DFT results

Task: estimate the r2SCAN+rVV10 result for PdTeS [P3m1].
Answer: formation energy -0.29 eV/atom

Q: What does r²SCAN give for K2AgF3 [Immm]?
A: The formation energy is -2.32 eV/atom.

Q: What does r²SCAN give for antifluorite Rb2O?
A: The formation energy is -1.06 eV/atom.
In the lab, it shows a formation enthalpy of -330.8 kJ/mol, or -1.143 eV/atom (298 K).

Q: What does r²SCAN give for Eu2Y2Se5 [P21/c]?
A: The formation energy is -2.26 eV/atom.

Task: estimate the r²SCAN result for CaSO4 [P-6].
Answer: formation energy -1.87 eV/atom
When CaSO4 (Cmcm) is measured, the formation enthalpy is -340.27 kcal/mol (298 K).

Task: estimate the r2SCAN+rVV10 result for C13H19AlCl2N2 [C2/c].
Answer: formation energy -0.26 eV/atom

Q: What does r²SCAN give for Ag3SnF8 [C222]?
A: The formation energy is -1.81 eV/atom.

Q: What does AM05 give for BaSrSn [F-43m]?
A: The formation energy is -0.54 eV/atom.

Task: estimate the SOGGA result for SrMg2La [Fm-3m].
Answer: formation energy -0.03 eV/atom

Task: estimate the BEEF-vdW result for YCuAu2 [I4/mmm].
Answer: formation energy -0.53 eV/atom

Task: estimate the r2SCAN+rVV10 result for LaAlSiS5 [C2/c].
Answer: formation energy -1.47 eV/atom

Task: estimate the r2SCAN+D3(BJ) result for Ag2CuSbSe4 [I-4].
Answer: formation energy -0.15 eV/atom

Task: estimate the r²SCAN result for SrIrP [P213].
Answer: formation energy -1.13 eV/atom

Q: What does HSE06+D3 give for pyrite-type SiAs2 [Pa-3]?
A: The formation energy is -0.06 eV/atom.
Experimentally, SiAs2 (Pbam) has a formation enthalpy of -11.1 kJ/mol (298 K, direct synthesis drop calorimetry).

Q: What does r²SCAN give for MnNi2In4 [P4/mmm]?
A: The formation energy is -0.14 eV/atom.

Task: estimate the HSEsol result for K16YBi7Cl40 [Cm].
Answer: formation energy -1.72 eV/atom

Task: estimate the r2SCAN+rVV10 result for La2YAs3 [I4/mmm].
Answer: formation energy -1.80 eV/atom

Q: What does r²SCAN give for Ag5ZnSn [P4/mmm]?
A: The formation energy is 0.08 eV/atom.

Task: estimate the GGA-PBEsol result for YHf2N3 [P63mc].
Answer: formation energy -1.89 eV/atom

Q: What does HSE give for Al3Au4Zn [P4/mmm] (remark: doubtful: it includes the strain energy of another functional's geometry)?
A: The formation energy is -0.27 eV/atom.

Task: estimate the GGA-PBEsol result for Cu4ZnGe2 [P4/mmm].
Answer: formation energy 0.06 eV/atom

Q: What does SevenNet-0 (machine-learned potential) give for KNa5H4F2 [Cm]?
A: The formation energy is -1.00 eV/atom.

Q: What does r2SCAN+D3(BJ) give for PdPt2TeS4Se [P1]?
A: The formation energy is -0.41 eV/atom.

Task: estimate the MACE-MPA-0 (machine-learned potential) result for CrPd2Zn6 [C2/m].
Answer: formation energy -0.20 eV/atom